First-principles data

* Ta2NbRu3 (P4/mmm): PET-OMAD-S (machine-learned potential) V/N 15.6 Å3/atom
* hcp yttrium (P6₃/mmc, #194), biaxially strained by +1% in the (0001) plane: PET-OMat-S (machine-learned potential) wavenumber of the lowest-lying optical phonon at the Brillouin zone centre (negative if imaginary) 80.43 cm-1
* Ca₂AuN (Cmcm, #63): DFT (PBEsol) bulk modulus B 66 GPa
* alpha-lanthanum: DFT (PBE) mass density 6.22 g/cm^3, energy above the convex hull of competing phases 0 meV per atom, E_coh 4.23 eV per atom, N(E_F) 1.80 per eV per atom; vs experiment: density 6.15 g/cm³ (at STP), cohesive energy 103 kcal/mol, or 4.467 eV per atom
* Li3NbO4 (I-43m): r²SCAN+rVV10 highest Γ-point phonon frequency without LO–TO splitting 831 cm-1, Raman efficiency of the most intense line between 120 and 400 cm⁻¹ 65.8 10⁻⁹ per cm and steradian, total Raman scattering efficiency in the 120–400 cm⁻¹ range (excluding LO modes) 253.7 10⁻⁹ per cm and steradian, integrated intensity of the strongest Raman peak between 120 and 400 cm⁻¹ relative to the whole spectrum 10 %
* MnCrO₃(OH) (P2₁, #4): r²SCAN+rVV10 V/N 8.3 Å3/atom
* Li₅AgSi₂ (P4̄m2, #115): DFT (r2SCAN) E_form -0.23 eV per atom
* CsI3O2 (R-3m): hybrid DFT (HSE06) calculated bandgap 0.93 eV
* YAu2 (I4/mmm): DFT (PBEsol) C13 86.31 GPa, C33 224.9 GPa, C44 38.98 GPa, Poisson's ratio from the Hill-averaged bulk and shear moduli 0.335, longitudinal wave speed c_L in a polycrystal 3.606 km/s, aggregate shear-wave velocity V_S 1.796 km/s
* Al₂PSb (P4̄m2, #115), uniaxial [100] strain of +2%, laterally clamped: DFT (PBEsol) strain-induced change in total energy 3.657 meV per atom, longitudinal stress in uniaxial tension (+) or compression (−) 2.360 GPa
* Ba5Cu42P10 (Pmm2): DFT (r2SCAN) total solar absorptance of a smooth, flat surface 39 %, Q_LSP (−ε′/ε″) at 800 nm 0.89, R(800 nm) 63 %, visible light transmittance of a film 10 nm thick 42 %, variation of reflectance R with polarisation at 800 nm 16 points, second-highest principal plasma energy divided by the highest 0.99
* VReBr₂Cl₄ (C2, #5): r²SCAN+U+rVV10 mass density 4.55 g/cm^3, energy above the convex hull of competing phases 29 meV per atom
* Ca₂AgSbTe₄ (Cmmm, #65): rev-vdW-DF2 mass density 5.64 g/cm^3, energy above the convex hull of competing phases 36 meV per atom, N(E_F) 0.07 per eV per atom
* TlSr₂TaO₆ (R3, #146): DFT (PBE) E_form -2.40 eV per atom
* B2 cobalt aluminide (Pm3̄m, #221): DFT (PBEsol) (remark: without LO-TO splitting) highest phonon wavenumber at q = 0 (without LO–TO splitting) 340 cm-1
* LuZn₃GaO₆ (R3m, #160): hybrid DFT (HSE06) calculated bandgap 3.27 eV
* NaLuO₂ (R3̄m, #166): DFT (r2SCAN) V/N 13.1 Å3/atom
* CaMn₂Si₂ (I4/mmm, #139), double counting: fixed, kelvin: 600: PBEsol+DMFT at 600 K with a fixed double counting, paramagnetic DMFT gap in the paramagnetic phase 0.0 eV, largest long-lived local moment along one axis in paramagnetic DMFT 2.9 μB, largest equal-time local moment along one axis in DMFT 3.20 μB
* lanarkite (monobasic lead sulfate): DFT (r2SCAN) magnetic moment per atom 0.00 μ_B/atom
* CsTl₄F₅ (P4/n, #85): DFT (r2SCAN) mass density 7.67 g/cm^3, energy above the convex hull of competing phases 28 meV per atom, E_coh 3.39 eV per atom
* layered lithium cobalt oxide (R3̄m, #166), biaxially strained by +2.4% in the (0001) plane: DFT (PBEsol) strain-induced change in total energy 11.31 meV per atom, mean in-plane stress (negative in compression) 9.706 GPa
* YScB4 (Pmmm): PBEsol with the coupling to phonons Sommerfeld constant γ 6.43 mJ/(mol K²)
* SnSi3 (P3m1), -2% biaxial strain in the (0001) plane: GFN1-xTB (tight binding) V/N 23.5 Å3/atom
* U₃Cu₄Ge₄ (Immm, #71): DFT (r2SCAN) maximum local moment m_max 2.44 μB, saturation magnetic polarisation J_s 0.00 T, Fermi-level spin polarization magnitude 0.0 %, ferromagnetic stabilization energy relative to the lowest competing magnetic order -36 meV per magnetic atom; vs experiment: net moment 0.464 μB/atom (along a, on a single crystal)
* Cd₄TeS₃ (P4̄3m, #215): PET-OMAD-S (machine-learned potential) VRH shear modulus G 15.84 GPa, Young's modulus (Voigt–Reuss–Hill average) 43.23 GPa, highest Γ-point phonon frequency of the simulation cell 264.5 cm-1, ΔE_mix vs. F4̄3m CdTe and F4̄3m CdS 28.92 meV per atom, Poisson's ratio from the Hill-averaged bulk and shear moduli 0.364, longitudinal wave speed c_L in a polycrystal 3.779 km/s
* ThNiPb (F4̄3m, #216), temperature: 300: DFT (r2SCAN) largest principal value of the r2SCAN BTE lattice thermal conductivity tensor at room temperature 10.08 W/(m·K), r2SCAN BTE phonon thermal conductivity κ_ph in the direction of poorest heat conduction at room temperature 10.08 W/(m·K), ratio of maximum to minimum directional lattice thermal conductivity at room temperature from the Boltzmann transport equation with the r2SCAN functional 1.00, lattice contribution to the thermal conductivity at room temperature (directional average, single isotope per element, r2SCAN + BTE) 10.14 W/(m·K), mean relative spectral width of the phonon modes at room temperature from Boltzmann transport theory at the r²SCAN level 0.9 %, cutoff MFP giving half of the total lattice thermal conductivity at room temperature by the BTE with the r2SCAN meta-GGA 33.0 nm
* MgCdZn₂O₄ (Pm, #6), +2.4% [010] uniaxial strain: DFT (PBE) calculated bandgap 0.77 eV
* Gd2O3 (Pnma): DFT (r2SCAN) maximum local moment m_max 6.84 μB, saturation magnetic polarisation J_s 0.00 T, ferromagnetic stabilization energy relative to the lowest competing magnetic order -3 meV per magnetic atom
* LiAg₂AuTe₂ (I4₁22, #98): r²SCAN+rVV10 E_form -0.34 eV per atom
* L11 PtCu (R3̄m, #166), biaxially strained by +2% in the (0001) plane: MEAM (force field) wavenumber of the lowest-lying optical phonon at the Brillouin zone centre (negative if imaginary) 105.6 cm-1
* Sr2CaTi2O7 (I4mm): MACE-MPA-0 (machine-learned potential) wavenumber of the lowest-lying optical phonon at the Brillouin zone centre (negative if imaginary) -64.88 cm-1
* ErInTe₂ (R3̄m, #166): PBEsol, Reuss's bound at 300 K Reuss-averaged bulk modulus at room temperature (PBEsol) 32 GPa